According to r2SCAN+rVV10, cubic GeTe(110) on top of orthorhombic LaYO₃(100) has a separation work of 1.08 J/m2, a minimum interfacial distance of 1.92 Å and an interface dipole Δ of 1.81 eV.
According to r2SCAN meta-GGA, HfNbZn6 (P4/mmm) has a λ at the reflectance dip of 540 nm and a reflectivity at the bottom of the spectral dip of 39 %.
At the vdW-DF3-opt1 level, NiAs-type ScTe (P63/mmc) (-1.5% biaxial strain in the (10-10) plane) shows a N(E) within ~0.2 eV of EF of 0.809 states/eV per atom, a strain energy per atom of 4.519 meV per atom and an average in-plane stress (tensile positive) of -1.815 GPa.
At the r2SCAN+rVV10 level, Rb₄CdCl₆ (R3̄c) shows a mean atomic volume of 30.9 A^3/atom. As measured, it has a volume of 31.61 Å³/atom (diffraction).
According to r2SCAN shifted to the HSE06 gap, CaGeSe2 (Pmc21) has a calculated optical absorption onset relative to Eg of 0.05 eV, a photon energy at which the direct absorption coefficient reaches 10 μm⁻¹ of 1.56 eV, a direct-transition absorption coefficient α(589 nm) of 20 per μm and an ideal solar conversion efficiency of a 0.5 micron thick PV cell without phonon-assisted absorption of 29.3 %.
According to r2SCAN+U, YCoF₆ (C2) has an E_hull of 68 meV per atom and a crystallographic density Dx of 3.92 g/cm^3.
According to r2SCAN+U, Ba2AcMoO6 (P21/c) has an effective hole mass parallel to b of 3.1 m0, an effective hole mass along the ab-plane normal of 3.3 m0 and a hole effective mass along a of 19 m0.
According to r2SCAN meta-GGA, Nb₁₂AuGa₃ (Pmmm) has a ⟨V_Bader⟩(Nb) of 16.8 Å^3, a ⟨V_Bader⟩(Au) of 22.3 Å^3 and a ⟨V_Bader⟩(Ga) of 17.7 Å^3.
At the r2SCAN+rVV10 level, tetragonal Cr₅B₃(001) on top of cubic TiIr₃(100) shows a separation work of 6.97 J/m2, a minimum interfacial distance of 2.43 Å and a V_CPD of -0.75 eV.
According to r2SCAN meta-GGA, Sr₅Mg₂₄ (I4̄3m) has a ⟨V_Bader⟩(Sr) of 22.6 Å^3 and a ⟨V_Bader⟩(Mg) of 27.6 Å^3.
According to r2SCAN+rVV10, MgCu2-type HfMo₂(110) on top of trigonal Ag₂F(011̄1) has a separation work of 3.31 J/m2, a minimum interfacial distance of 2.00 Å and a V_CPD of -0.482 eV.
According to HSE06 hybrid DFT, a Zn vacancy paired with Ag replacing Zn in wurtzite zinc monoxide has an association energy (Ag(Zn)[0] + V(Zn)[+] ⇌ (Ag(Zn)–V(Zn))[+], positive means attraction) of 0.51 eV, an association energy (Ag(Zn)[0] + V(Zn)[0] ⇌ (Ag(Zn)–V(Zn))[0], positive means attraction) of 0.65 eV, an association energy (Ag(Zn)[0] + V(Zn)[−] ⇌ (Ag(Zn)–V(Zn))[−], positive means attraction) of 0.68 eV, an association energy (Ag(Zn)[0] + V(Zn)[2−] ⇌ (Ag(Zn)–V(Zn))[2−], positive means attraction) of 0.56 eV and an association energy (Ag(Zn)[−] + V(Zn)[2−] ⇌ (Ag(Zn)–V(Zn))[3−], positive means attraction) of -0.66 eV.
At the r2SCAN meta-GGA level, SrRhAl9 (P63/mmc) shows a λ at the reflectance dip of 540 nm and a reflectivity at the bottom of the spectral dip of 63 %.
At the r2SCAN+rVV10 level, Cr2SnTe5 (P21/m) shows a crystallographic density Dx of 6.32 g/cm^3, an energy above the convex hull of competing phases of 46 meV per atom, a cohesive energy Ec of 3.25 eV atom⁻¹ and a total density of states (TDOS) at EF of 0.41 per eV per atom.
At the r2SCAN+rVV10 with HSE06 band edges level, orthorhombic Bi₂TeO₆(010) covered by cubic BaO(100) shows a ΔEv (BaO relative to Bi₂TeO₆) of 0.96 eV and a ΔEc (BaO relative to Bi₂TeO₆) of 1.23 eV.
At the r2SCAN meta-GGA level, chalcopyrite silver indium disulfide shows a shear elastic modulus of 15 GPa and a Young's modulus of 41 GPa.
According to r2SCAN meta-GGA, Sc5HfIn4 (P4/mmm) has a mean atomic volume of 22.5 A^3/atom.
At the r2SCAN meta-GGA level, YZrCu (C2/m) shows an ε2 at 0.5 eV excluding the intraband (Drude) term of 64, an ε2 at 0.75 eV excluding the intraband (Drude) term of 49, an ε2 at 1 eV excluding the intraband (Drude) term of 40, an ε2 at 1.25 eV excluding the intraband (Drude) term of 40, an ε2 at 1.5 eV excluding the intraband (Drude) term of 35 and an ε2 at 2 eV excluding the intraband (Drude) term of 21.
According to r2SCAN meta-GGA, La6Ru2Au (C2/m) has a bare plasma frequency ωpl of 2.98 eV, an rms band velocity at the Fermi level of 3.25 ×10⁵ m/s, a product of resistivity and mean free path of 19.3 ×10⁻¹⁶ Ω m², a lowest plasma frequency ωp of 2.85 eV, a max. plasma freq. of 3.08 eV and a best-axis ρλ of 18.9 ×10⁻¹⁶ Ω m².
According to r2SCAN meta-GGA, ScNiB₄ (Pbam) has a second-order elastic constant C44 of 110 GPa, a second-order elastic constant C55 of 119 GPa and a second-order elastic constant C66 of 214 GPa.
At the rev-vdW-DF2 level, lithium hydroselenide (Amm2) shows a formation energy per atom of -0.57 eV atom⁻¹.
According to r2SCAN+U, Ba₂ZrWO₆ (I4/mmm) has an in-plane (ab) hole effective mass of 3.8 m0 and a mh* along c of 3.9 m0.
At the r2SCAN meta-GGA level, Nd₄CuAl₃O₁₂ (P1̄) (remark: 4f moments left out) shows a maximum local magnetic moment of 1.05 μB, a saturation magnetization of 0.00 T and a ferromagnetic stabilization energy relative to the lowest competing magnetic order of -6 meV per magnetic atom.
According to r2SCAN meta-GGA, Cs₂BaP₂O₆ (R3̄m) has a ΔE(VB1–VB2) of 0.55 eV.